Task: estimate the r²SCAN result for Ge3Li9Mn4O16 (space group R3, #146).
Answer: maximum local magnetic moment 3.77 Bohr magnetons, saturation magnetisation μ_0M_s 0.71 T, magnitude of the spin polarization at the Fermi level 100 % and magnetic energy difference ΔE = E_other − E_FM (lowest-energy other order) 54 meV per magnetic atom

Q: What does r²SCAN give for Ba2CuO6Te (space group I4/mmm, #139)?
A: The maximum local magnetic moment is 0.66 Bohr magnetons, the saturation magnetisation μ_0M_s is 0.00 T and the magnetic energy difference ΔE = E_other − E_FM (lowest-energy other order) is -26 meV per magnetic atom.

Task: estimate the r2SCAN+U+rVV10 result for RbFeCl4 (space group Cc).
Answer: maximum local magnetic moment 3.90 Bohr magnetons, saturation magnetisation μ_0M_s 0.00 T and magnetic energy difference ΔE = E_other − E_FM (lowest-energy other order) -0.8 meV per magnetic atom

Q: What does r²SCAN give for BeGdPt2 (space group Pnma, #62) (remark: the magnetic order is undecided)?
A: The maximum local magnetic moment is 7.03 Bohr magnetons, the saturation magnetisation μ_0M_s is 1.28 T, the magnitude of the spin polarization at the Fermi level is 22 % and the magnetic energy difference ΔE = E_other − E_FM (lowest-energy other order) is 0.0 meV per magnetic atom.

Q: What does r²SCAN give for AsHfTi (space group Pnma, #62) (remark: the magnetic order is undecided)?
A: The maximum local magnetic moment is 0.16 Bohr magnetons, the saturation magnetisation μ_0M_s is 0.05 T, the magnitude of the spin polarization at the Fermi level is 40 % and the magnetic energy difference ΔE = E_other − E_FM (lowest-energy other order) is 0.0 meV per magnetic atom.

Q: What does r2SCAN+U give for Cl4CoCr (space group Fdd2, #43)?
A: The maximum local magnetic moment is 3.44 Bohr magnetons, the saturation magnetisation μ_0M_s is 0.09 T and the magnetic energy difference ΔE = E_other − E_FM (lowest-energy other order) is -20.9 meV per magnetic atom.

Q: What does r2SCAN+U give for LaCrO4 (space group I41/amd)?
A: The maximum local magnetic moment is 0.75 Bohr magnetons, the saturation magnetisation μ_0M_s is 0.00 T and the magnetic energy difference ΔE = E_other − E_FM (lowest-energy other order) is -9 meV per magnetic atom.

Task: estimate the r²SCAN result for Ba2Cu2CoO2S2 (space group I4/mmm).
Answer: maximum local magnetic moment 2.38 Bohr magnetons and saturation magnetisation μ_0M_s 0.00 T
When Ba2Cu2CoO2S2 (I4/mmm) is measured, the ordered moment is 4.45 μB (for Co, powder neutron diffraction).